First-principles data

At the r²SCAN level, tetragonal copper mercury titanium telluride (Cu2HgTiTe4) (P-42m) shows a calculated band gap of 1.03 eV.
At the r2SCAN+rVV10 level, monoclinic InSb2Se4Br (C2/m) shows a field gradient Vzz (In) of -7.92 ×10²¹ V/m², a field gradient's asymmetry (In) of 0.47, a quadrupole coupling size (In) of 148 MHz, a highest NQR line (In) of 24.2 MHz, a field gradient Vzz (Br) of -15.1 ×10²¹ V/m² and a field gradient's asymmetry (Br) of 0.26.
According to r²SCAN, monoclinic potassium sodium technetium oxide (KNa3TcO5) (C2/m) has an energy above hull of 0.0 meV/atom, a cohesive energy of 4.24 eV/atom and a density of 3.29 g/cm³.
At the HSE level, delafossite CuGaO2 shows a volume of 11.0 Å³/atom. As measured, it has a volume of 11.32 Å³/atom (diffraction).